Values from experiment

- TiSe2 (CdI2 type (C6), P-3m1, 3 atoms per cell): conventional cell volume (lab-measured) 65.01 Å³
- MnCr2S4 (spinel, Fd-3m, Z = 8): conventional cell volume (lab-measured) 1018 Å³
- NbB (Cmcm, Z = 4, diffraction): conventional cell volume (lab-measured) 91.09 Å³
- Ba2LaNbO6 (C2/m, 20 atoms per cell, 300 K, diffraction): conventional cell volume (lab-measured) 312.1 Å³